Simulation summary

- 2H-copper(I) gallium oxide in P63/mmc, No. 194: r²SCAN shortest Cu–O bond length 1.85 Å, shortest Ga–O bond length 1.99 Å
- Pt2InTe3 in P-3m1: r2SCAN+rVV10 shortest Pt–Te bond length 2.65 Å, shortest Pt–In bond length 2.81 Å
- V2AlC in R-3m: r²SCAN room-temperature resistivity 45.5 μΩ cm [expt.: V2AlC (P63/mmc): resistivity = 80 μΩ cm (polycrystal, 295 K, four-probe)]
- Ag2Cl2CsI in P21/m, No. 11: GGA-PBEsol E_form -0.97 eV per atom